compound; space group; case; method; remark; result; experiment
PtPdNi; Cmcm, no. 63; -; r2SCAN meta-GGA; -; "electric field gradient Vzz at Ni 1.08 ×10²¹ V/m²; unsigned quadrupole coupling constant (QCC) of Ni 4.22 MHz; highest nuclear quadrupole resonance frequency of nickel 2.11 MHz; electric field gradient Vzz at Pd 1.76 ×10²¹ V/m²; η of the EFG at Pd 0.00"; -
tetragonal SnF4 (001)/perovskite PrScO3 (101) heterojunction; -; -; r2SCAN+rVV10 with HSE06 band edges; 4f levels left out; "valence band lineup (SnF4 measured from PrScO3) -3.56 eV; conduction band lineup (SnF4 measured from PrScO3) -4.08 eV"; -
Mn5Si3; P6_3/mcm, no. 193; (0001) plane strained biaxially by +0.5%; PET-MAD-S 1.6 (machine-learned potential); -; mean atomic volume 11.0 Å^3/atom; unstrained Mn5Si3 (P63/mcm): volume = 12.44 Å³/atom (diffraction)
zinc-blende BeS; -; -; r2SCAN meta-GGA; -; "elastic constant C11 165 GPa; elastic constant C12 64.1 GPa; elastic constant C44 87.3 GPa"; -
SnNi; P6_3/mmc, no. 194; +1.5% axial strain along [0001] at fixed cross-section; HSEsol; -; lowest ω_opt(Γ) (< 0 if imaginary) 137.3 cm⁻¹; -
Sn3O4; P2_1/c, no. 14; fluorine substituting for oxygen, 4e Wyckoff site, (x, y, z) = (0.23, 0.68, 0.5); r2SCAN+rVV10 with HSE06 band edges; -; "(−/+) level relative to the valence band maximum 1.98 eV; (−/+) level's depth below the conduction band minimum 0.51 eV"; -
cubic FeNi3 (111)/tetragonal TeO2 (101) interface; -; -; r2SCAN+rVV10; -; "shortest interatomic distance across the interface 1.84 Å; interface dipole -0.04 eV"; -
Li2AgPbCl6; C2/c; -; r2SCAN+rVV10; -; "E above hull 43 meV/atom; cohesive energy per atom 3.16 eV/atom; calculated density 3.90 g cm⁻³; formation energy with SOC -1.386 eV/atom"; -
C11H13F3O7; P2_1, no. 4; -; r2SCAN+rVV10; -; "fluorine 2p occupation number per atom 5.3; occupied F 2p band center relative to the valence band maximum -4.90 eV"; -
Sn2GaCa; I4/mmm, no. 139; -; r2SCAN meta-GGA; -; "gallium 4s occupation number per atom 1.7; centre of gravity of the occupied Ga 4s states with respect to the Fermi energy -5.18 eV; gallium 4p occupation number per atom 1.9; centre of gravity of the occupied Ga 4p states with respect to the Fermi energy -2.90 eV; tin 5s occupation number per atom 1.5; centre of gravity of the occupied Sn 5s states with respect to the Fermi energy -6.94 eV"; -
CsO3Br; R3m, no. 160; -; HSE06 hybrid DFT; -; mean atomic volume 21.3 Å^3/atom; -
hexagonal Na3Sb (0001)/monoclinic Y2SiO5 (11-1) interface, fit 2; -; -; r2SCAN+rVV10; -; "work of separation W_sep 0.953 J/m²; shortest interatomic distance across the interface 2.20 Å; interface dipole 0.298 eV"; -
TaBr2F2; Immm, no. 71; -; r2SCAN + spin-orbit coupling; -; Eg (r2SCAN+SOC) 2.21 eV; -
Al2AgIr2MnTi2; P-4m2, no. 115; -; r2SCAN meta-GGA; -; "G-modulus 102 GPa; Young's modulus of elasticity 263 GPa; Poisson's ratio ν 0.29; calculated density 10.2 g cm⁻³; hydrostatic bulk modulus 205 GPa; elastic anisotropy (universal index) 0.30"; -
hexagonal Al2BaO4; P6_3, no. 173; titanium substituting for aluminum, 6c site (0.15, 0.33, 0.7), most favorable growth conditions for this defect; r2SCAN with HSE06 band edges; -; "defect formation energy ΔHD,q (q = +1, EF = EV) -3.49 eV; defect formation energy ΔHD,q (q = -1, EF = EV) 7.21 eV"; -
Al2TeSe2; I4_1md, no. 109; fluorine substituting for tellurium, optimal growth conditions for forming the defect; r2SCAN+rVV10 with HSE06 band edges; -; formation energy ΔEf with the Fermi level at the center of the bandgap 2.19 eV; -